First-principles data

r²SCAN with spin–orbit coupling gives scandium(III) sulfide (#15) an intrinsic σ/τ along the most conductive axis at 900 K of 0.0026 ×10¹⁸ per Ω m s, a second-largest principal value of intrinsic σ/τ at 600 K of 1e-05 ×10¹⁸ per Ω m s, a second-largest principal value of intrinsic σ/τ at 900 K of 0.0017 ×10¹⁸ per Ω m s and a σ/τ (no doping, third principal direction, T = 900 K) of 0.0015 ×10¹⁸ per Ω m s.
HSE06 predicts that a (10$\bar{1}$1) slab of Pd$_{2}$NiSn$_{4}$ (#166) (thickness t = 7.2 Å) has a calculated E$_{gap}$ of 0.00 eV.
r2SCAN gives Fe6NiRh (Cmmm) a L* value of 79, a CIE a* of 1, a colour coordinate b* of 2 and a CIELAB chroma C* of 2.
r2SCAN gives Ag3Ga(PO4)2 (C2/m) a shortest P–O bond length of 1.51 Å, a shortest Ga–O bond length of 1.94 Å and a shortest Ag–O bond length of 2.16 Å.
HSE06 predicts that AcTa7O19 (P1) has a calculated minimum direct band gap of 4.60 eV, a ρ$_{calc}$ of 8.15 g/cm^3 and a ΔE vs. competing phases of 33 meV per atom.
r2SCAN predicts that non-crystalline Al$_{0.5}$Si$_{0.5}$O$_{0.751}$N$_{0.666}$ (remark: a learned potential made the glass) has a static dielectric constant of 8.507.
r²SCAN with HSE06 band edges gives Fe on Hf's site in Hf2N2S (P-3m1) (in the growth that favours it most) (remark: further charges may be stable) a formation energy ΔE$_{f}$ with the Fermi level at the center of the bandgap of 2.36 eV.
r2SCAN predicts that LiYRhSb (#216) (lattice fixed to that of LiScRhSb) has an average nearest-neighbour interatomic distance of 2.776 Å and a mean Y-site bond distance (CN = 8) of 2.776 Å.
r2SCAN gives TbZnSn$_{2}$ (#129) an incompressibility of 68 GPa.
r²SCAN with HSE06 band edges gives a Hf$_\text{Y}$ center in yttrium fluoride (#165) (remark: further charges may be stable) a no. of unpaired electrons for defect charge +1 of 0.00, a no. of unpaired electrons for defect charge 0 of 1 and a no. of unpaired electrons for defect charge -2 of 1.
r²SCAN+rVV10 gives tetragonal bismuth oxide iodide (#129) a phonon free energy at 50 K of 31 meV per atom, a phonon free energy at 100 K of 25 meV per atom, a phonon free energy at 200 K of 1 meV per atom, a phonon free energy at 298 K of -34 meV per atom, a phonon free energy at 600 K of -182 meV per atom and a phonon free energy at 1000 K of -437 meV per atom.
r2SCAN predicts that Nb$_{2}$NiSi$_{2}$ (#71) has an occupation n_4d per Nb atom of 4.4, a barycentre of the filled part of the Nb 4d band referenced to the Fermi energy of -2.73 eV, an occupation n_3d per Ni atom of 8.9, a barycentre of the filled part of the Ni 3d band referenced to the Fermi energy of -2.69 eV, an occupation n_3p per Si atom of 2.9 and a barycentre of the filled part of the Si 3p band referenced to the Fermi energy of -4.42 eV.
r²SCAN with HSE06 band edges predicts that a Va$_\text{Ba}$ center in yavapaiite-type BaGe(PO$_{4}$)$_{2}$ has a no. of unpaired electrons for defect charge -1 of 1 and a no. of unpaired electrons for defect charge -2 of 0.00.
r2SCAN gives La2ZnTiO6 (P21/c) a modulus of rigidity (G) of 73 GPa and a Young's modulus of 190 GPa.
r²SCAN with spin–orbit coupling predicts that conduction-band electrons in Ta$_{3}$B$_{2}$ (#127) (remark: The undoped crystal's own electrons and holes change the coefficient by 10 μV/K or more up to 10²¹ per cm³ at 300 K, up to 10²¹ at 600 K and up to 10²¹ at 900 K, and the second set's often at heavier doping and lower temperature too. Those values, of which some even have their sign reversed, hang on the overlap, and on giving electrons and holes the same relaxation time. r2SCAN can close a real gap) has a thermopower at 600 K for a doping level of 1e+18 cm⁻³ of 10 μV K⁻¹, a thermopower at 600 K for a doping level of 1e+19 cm⁻³ of 10 μV K⁻¹, a thermopower at 600 K for a doping level of 1e+20 cm⁻³ of 10 μV K⁻¹ and a thermopower at 600 K for a doping level of 1e+21 cm⁻³ of 12 μV K⁻¹.
r2SCAN gives CsRh$_{28}$Te$_{4}$ (#123) a magnetic moment per atom of 0.00 μB/atom.
r2SCAN gives Y$_{2}$Co$_{2}$NiB$_{6}$ (#65) a calculated E$_{gap}$ of 0.00 eV.
r2SCAN predicts that NdMg$_{2}$Ag (#225) has a real part of the dielectric constant at a wavelength of 633 nm of 3.2 and an imaginary dielectric function ε$_{2}$(633 nm) of 13.
r²SCAN with HSE06 band edges gives a Mo$_\text{V}$ center in lanthanum vanadate (#14) a no-phonon line energy for hole trapping by the defect in charge state 0 of 4.04 eV, a Franck-Condon shift d$_{FC}$ for capture of a hole by a center of charge 0 of 1.15 eV, a mean phonon energy of the q → q + 1 hole-capture transition with q = 0 of 74 meV, a lower limit on the Huang–Rhys factor for hole capture by a center of charge 0 of 15.6, a classical activation barrier to radiationless hole capture at a centre of charge 0 of 1.81 eV and a peak photon energy emitted if hole capture by the 0 charge state is radiative of 2.88 eV.
PET-OMat-S (machine-learned potential) gives anatase TiO2 (I41/amd) a V/N of 11.7 Å^3/atom. In the lab, TiO2 (I41/amd) shows a volume of 11.36 Å³/atom (diffraction).
r²SCAN+rVV10 gives Cs$_{2}$PS$_{4}$ (#11) a mean Bader charge on cesium atoms of 0.83 e, a mean Bader charge on phosphorus atoms of 1.73 e and a mean Bader charge on sulfur atoms of -0.85 e.
r²SCAN+U+rVV10 predicts that CsYMnI$_{6}$ (#149) has a V/N of 47.7 Å^3/atom.
r²SCAN+U predicts that Ba$_{2}$FeRuO$_{6}$ (#225) has a magnetic moment per atom of 0.00 μB/atom.
HSE06 with spin–orbit coupling predicts that Ag$_{2}$Ga$_{2}$TeSe$_{3}$ (#5) has a Seebeck coefficient S of the undoped material at 900 K of -527 μV K⁻¹.
r²SCAN+U+rVV10 predicts that WF5 (C2/c) has a tungsten electric field gradient (V$_{zz}$) of 44.2 ×10²¹ V/m² and an electric field gradient asymmetry η at the tungsten nucleus of 0.98.
PBEsol predicts that RbFe$_{2}$As$_{2}$ (#139) has a V/N of 19.7 Å^3/atom.
r²SCAN+rVV10 predicts that a random solid solution of MoSe$_{1.778}$S$_{0.222}$ (#194) has an average nearest-neighbor distance d(Mo–Se) of 2.53 Å and an average nearest-neighbor distance d(Mo–S) of 2.41 Å.
SevenNet-l3i5 (machine-learned potential) predicts that CsTlRuBr$_{6}$ (#216) has an E$_{f}$ of -0.89 eV/atom.
r2SCAN gives CaCrNb$_{2}$N$_{4}$ (#63) an occupation n_3d per Cr atom of 4.6, a barycentre of the filled part of the Cr 3d band referenced to the Fermi energy of -3.54 eV, an occupation n_4d per Nb atom of 3.4, a barycentre of the filled part of the Nb 4d band referenced to the Fermi energy of -4.27 eV, an occupation n_2p per N atom of 4.2 and a barycentre of the filled part of the N 2p band referenced to the Fermi energy of -5.30 eV.
vdW-DF2 predicts that ScSbNi$_{2}$O$_{6}$ (#146) ((11$\bar{2}$0) plane strained biaxially by -1.5%) (remark: not the ground state) has a magnetic moment per atom of 0.40 μB/atom.
r2SCAN predicts that Sc$_{3}$ZrZn$_{8}$ (#156) has a magnetic moment per atom of 0.19 μB/atom.
r²SCAN with HSE06 band edges predicts that crystalline Pd$_{3}$Mo/a-Al$_{2}$O$_{3}$, with 2 interfacial O atoms per nm² (remark: a learned potential made the glass; doubtful) has a hole Schottky barrier of 3.587 eV.